Computed values

According to r2SCAN+rVV10 with HSE06 band edges, cubic BaO(100) with a cubic ScAuSn(110) overlayer has an E_v(ScAuSn) - E_v(BaO) of 2.64 eV and an E_c(ScAuSn) - E_c(BaO) of -0.433 eV.
According to PBEsol, Hf2CrMn (space group Fm-3m) (-2% uniaxial strain along [111]) has a lattice parameter a of 6.323 Å, a density of 12.20 g/cm3, a mean nearest-neighbour (NN) spacing of 2.687 Å, a smallest first-neighbour distance of chromium of 2.692 Å, a longest Cr–X distance (X = first-shell neighbor) of 2.753 Å and a strain averaged over the two transverse directions of 0.683 %.
At the r2SCAN with HSE06 band edges level, the Pd₃Sn/ZnO(0001) metal-semiconductor junction (remark: this method failed its lab check) shows an n-type Schottky barrier height of 0.22 eV and a p-type Schottky barrier height of 2.28 eV.
At the r2SCAN level, NdYGaAlO₆ (space group No. 2) (remark: 4f moments left out) shows a magnetic moment of 0.00 Bohr magnetons per atom.
At the r2SCAN level, Ca₃V₂O₃S₄ (space group No. 173) shows a V_zz at the Ca nucleus of 2.58 ×10²¹ V/m², a Ca quadrupolar asymmetry parameter η_Q of 0.28, a magnitude of the Ca quadrupole coupling constant of 2.54 MHz, a maximum calcium nuclear quadrupole resonance (NQR) frequency of 0.541 MHz, a V_zz at the O nucleus of -2.17 ×10²¹ V/m² and an O quadrupolar asymmetry parameter η_Q of 0.67.
At the r2SCAN level, La₂Pt₄GaAl (space group No. 164) shows a ratio of absorption cross-section to particle volume for a small sphere suspended in water at wavelengths of 400 to 700 nm of 19 μm²/μm³ and a ratio of absorption cross-section to particle volume for a small sphere suspended in water at wavelengths of 700 to 1350 nm of 6.6 μm²/μm³.
According to r2SCAN, the silver–zinc anti-site defect pair in AgZnAsS₃ (space group No. 9) (charge: 0) has a defect formation energy E_form of a closely spaced antisite pair of 0.57 eV.
At the GW (G0W0 from r2SCAN) level, NbWO₅ (space group No. 15) shows a Z_VBM of 0.73 and a Z_CBM of 0.75.
According to r2SCAN+rVV10, Ba₂YS₃ (space group No. 12) has a barium 5d density of states at the Fermi energy per eV per barium atom of 0.50, an yttrium 4d density of states at the Fermi energy per eV per yttrium atom of 0.56 and a sulfur 3p density of states at the Fermi energy per eV per sulfur atom of 0.039.
At the HSE06 level, K₃VO₄ (potassium orthovanadate) (space group No. 42) (NSP calculation) shows a volume per atom of 18.0 Å³/atom. When K3VO4 (I-42m) is measured, the volume is 17.82 Å³/atom (diffraction).
At the HSE06 + SOC level, electron transport in Cs₂PtH₄ (space group No. 136) shows a Seebeck coefficient at 300 K and a carrier concentration of 1e+18 cm⁻³ of -710 μV K⁻¹, a Seebeck coefficient at 300 K and a carrier concentration of 1e+19 cm⁻³ of -512 μV K⁻¹, a Seebeck coefficient at 300 K and a carrier concentration of 1e+20 cm⁻³ of -314 μV K⁻¹ and a Seebeck coefficient at 300 K and a carrier concentration of 1e+21 cm⁻³ of -121 μV K⁻¹.
According to EAM (force field), Pd₂Pt₂CoNi (space group No. 99) (superlattice period 1 + 1) has a volume per atom of 13.5 Å³/atom.
At the r2SCAN+rVV10 level, Sr₆TeSe₅ (space group No. 12) shows a mean force-constant self-term for Sr of 74 N/m, a mean force-constant self-term for Te of 87 N/m and a mean force-constant self-term for Se of 71 N/m.
According to HSE06, a N-for-Te substitution in ordered Mg₀.₅Cd₀.₅Te (space group No. 160) (3a site at (0, 0, 0.37)) (remark: further charges may be stable) has a (+1/-1) transition level above the valence band of 0.17 eV and a (+1/-1) transition level below the conduction band of 2.05 eV.
According to DD-RSH-CAM, a N-for-Se substitution in Bi₃InSn₂Se₈ (space group No. 12) (4i site at (0.34, 0, 0.32)) has an acceptor ionization energy (0/-1) of 0.00 eV and a (0/-1) acceptor level below the conduction band of 0.60 eV.
At the HSE06 + SOC level, stannite Cu₂BeSnS₄ shows an undoped Seebeck coefficient α at 600 K (scattering rate ∝ DOS) of -920 μV K⁻¹ and an undoped Seebeck coefficient α at 900 K (scattering rate ∝ DOS) of -604 μV K⁻¹.
At the r2SCAN level, Sr₃Mg₆In₅ (space group No. 71) shows a phonon energy ħω below which 50% of the resistivity ρ(77 K) arises of 8.4 meV.
According to r2SCAN-L, Ba₂Pt₃CuSn₄ (space group No. 115) (uniaxially strained by +4.5% along [001], zero transverse strain) has a DOS near E_F (about ±0.2 eV) of 0.542 states/eV per atom.
At the r2SCAN level, AgBi2RuO6 (space group R3) shows a hole eff. mass (ab plane) of 3.4 m_e and a c-axis hole mass m_h,c of 4.1 m_e.
According to r2SCAN, a (100) slab of Y₂ZrP₃ (space group No. 139) (3.9 Å thick) has a workfunction of 3.24 eV.
At the r2SCAN level, Y₂ScHf₃N₆ (space group No. 12) shows an ε_2^inter(3 eV) of 0.77 and an ε_2^inter(5 eV) of 4.3.
According to HSE06, BaLaFe2O5 (space group P4/mmm) (spins ferromagnetic) has a DOS near E_F (about ±0.2 eV) of 0.029 states/eV per atom, a near-E_F spin polarization of -100 % and a highest spin moment of any atom of 4.013 μB.
According to r2SCAN, Fe₂CoPt₅ (space group No. 55) has a second-order elastic constant C11 of 383 GPa, a second-order elastic constant C12 of 138 GPa, a second-order elastic constant C13 of 195 GPa, a second-order elastic constant C22 of 372 GPa, a second-order elastic constant C23 of 194 GPa and a second-order elastic constant C33 of 316 GPa.
According to PBEsol, Ni2In-type Zr₂Al has a ΔH_f of -0.37 eV/atom.
According to r2SCAN, GdHg3 (space group P63/mmc) has a second-order elastic constant C11 of 85.4 GPa, a second-order elastic constant C12 of 60.5 GPa, a second-order elastic constant C13 of 50.1 GPa, a second-order elastic constant C33 of 110 GPa and a second-order elastic constant C44 of 18.6 GPa.
According to r2SCAN, a (10-10) slab of MoVC₂ (space group No. 164) (5.0 Å thick) has a surface energy per unit area of 2.12 J m⁻².
According to r2SCAN, Zr2Sb (space group P-62m) has a spectral reflectance R(λ) at 450 nm of 37 %, a spectral reflectance R(λ) at 550 nm of 52 %, a spectral reflectance R(λ) at 633 nm of 64 % and a spectral reflectance R(λ) at 650 nm of 64 %.
At the r2SCAN level, Li₃Ga(BO₃)₂ (space group No. 2) shows a second-order elastic constant C11 of 197 GPa, a second-order elastic constant C12 of 53.1 GPa, a second-order elastic constant C13 of 66.0 GPa, a second-order elastic constant C22 of 84.9 GPa, a second-order elastic constant C23 of 63.9 GPa and a second-order elastic constant C33 of 150 GPa.
At the r2SCAN level, MgSiAsP (space group No. 24) (remark: signs depend on the cell's orientation) shows an electronic part of the linear electro-optic coefficient r63 of 2.97 pm/V, an electronic part of the linear electro-optic coefficient r41 of 2.83 pm/V and an electronic part of the linear electro-optic coefficient r52 of 2.84 pm/V.
At the r2SCAN+U level, triclinic perovskite bismuth nickelate shows a computed bandgap energy of 0.89 eV. Experimentally, it has a band gap of 1.1 eV (triclinic distorted perovskite, powder, soft X-ray emission and absorption).
According to r2SCAN+rVV10, Sr₈Bi₅Br (space group No. 82) has a bulk modulus of 31 GPa.
According to HSE06, Ra₃Fe₂O₆ (space group No. 139) has a computed bandgap energy of 2.95 eV.